Simulation summary

mTASK predicts that Pb3CdSSe3 [Imm2] (-0.5% biaxial strain in the (001) plane) has a calculated lowest direct band-gap energy E_dir of 2.187 eV.
r2SCAN+U predicts that monoclinic K5U2Cl12 [#12] has a free-carrier plasma frequency of 0.09 eV, a Fermi-surface rms average of vF of 0.10 ×10⁵ m/s, a bulk resistivity × electron mean free path of 625 ×10⁻¹⁶ Ω m², an ωp,min of 0.05 eV, a plasma frequency along the direction where it is highest of 0.13 eV and a ρλ along the most favorable axis of 321 ×10⁻¹⁶ Ω m².
r2SCAN with HSE06 band edges gives Al on Ge's site in MgGeP2 [I-42d] (in the growth that favours it most) a formation energy E_f of the defect with charge +1 for a Fermi level at the top of the valence band of 1.73 eV, a formation energy E_f of the defect with charge 0 for a Fermi level at the top of the valence band of 1.45 eV and a formation energy E_f of the defect with charge -1 for a Fermi level at the top of the valence band of 1.50 eV.
r²SCAN gives orthorhombic CoRu [#51] a calculated band gap of 0.00 eV.
r²SCAN predicts that ThRuH2 [P-6m2] has a net magnetization of 0.00 μB per atom.
r²SCAN gives kesterite-type Cu2ZnSnS4 a maximum phonon wavenumber of 358 cm^-1, a zone-center wavenumber νLO of the highest longitudinal mode of 358 cm^-1, an average phonon frequency ⟨ω⟩ of 198 cm^-1, a Debye temperature ΘD based on the mean phonon frequency ⟨ω⟩ of 379 K, a width of the largest phonon bandgap of 69 cm^-1 and a ZPE of 36.8 meV per atom. In experiments on it, the Debye temperature is 302 K (single crystal, calorimetric, heat capacity below 7 K).
r²SCAN predicts that orthorhombic NdMg5Ni [#63] has a Nd 5d PDOS at EF (states/eV/Nd atom) of 0.91 and a Ni 3d PDOS at EF (states/eV/Ni atom) of 0.34.
r2SCAN+U predicts that rhombohedral Mg3Ni5O8 [#166] (at T = 300 K) has a frequency at 50% cumulative lattice thermal conductivity for 100 nm grains of 134 cm^-1 and a frequency at 90% cumulative lattice thermal conductivity for 100 nm grains of 322 cm^-1.
r2SCAN+U gives monoclinic Ag2CrF7 [#15] a mean atomic volume of 12.3 Å^3/atom.
HISS predicts that monoclinic In5N2AsSb2 [#8] has a mean atomic volume of 23.9 Å^3/atom.
r²SCAN predicts that tetragonal AcAuGa6 [#123] has an interband ε2 averaged over 800–2500 nm of 52.
r2SCAN+U predicts that monoclinic NiZr2O5 [#14] has a mean atomic volume of 11.4 Å^3/atom.
r²SCAN predicts that tetragonal NaHgSbS4 [#82] has a formation energy from the elements of -0.45 eV atom⁻¹.
r2SCAN+rVV10 predicts that Cs2Ag2Cl5 [P4/mmm] has an average Bader volume of Cs of 37.1 Å^3, an average Bader volume of Ag of 19.9 Å^3 and an average Bader volume of Cl of 29.8 Å^3.
r2SCAN with HSE06 band edges gives nitrogen incorporated on the oxygen sublattice in triclinic YCuW2O8 [#2] (Wyckoff site 2i, x = 0.46, y = 0.3, z = 0.52) (remark: further charges may be stable) a full width at half maximum of the emission band at room temperature for electron capture at charge 0 of 0.42 eV.
r²SCAN predicts that tetragonal Pd7SbAs2 [#139] has an EFG Vzz (Sb) of 1.41 ×10²¹ V/m², an asymmetry parameter η of the Sb EFG tensor of 0.00, a magnitude of e²qQ/h at the Sb site of 18.5 MHz, a highest Sb NQR frequency of 5.56 MHz, an EFG Vzz (As) of 1.65 ×10²¹ V/m² and an asymmetry parameter η of the As EFG tensor of 0.00.